B2 TlBr, on the r2SCAN+rVV10 structure | G0W0 from HSE06 | computed least direct gap 3.39 eV; vs expt.: smallest direct gap 3.02 eV (CsCl structure, 4.2 K, X6+ to X6-)
La₃LuZr₄O₁₄ [R3̄m] | r2SCAN | computed least direct gap 4.09 eV
NiGeF₆ [R3̄] | HSE06 | computed least direct gap 6.38 eV | computed band gap with spin-orbit coupling 6.36 eV
K2Au2P2Se6 [C2/m] | GW (G0W0 from r²SCAN) | computed least direct gap 2.29 eV | quasiparticle weight at valence top 0.77 | quasiparticle weight at conduction bottom 0.79 | computed band gap with spin-orbit coupling 2.16 eV | computed least direct gap with spin-orbit coupling 2.27 eV; vs expt.: band gap 1.93 eV (powder, 295 K, diffuse reflectance absorption edge)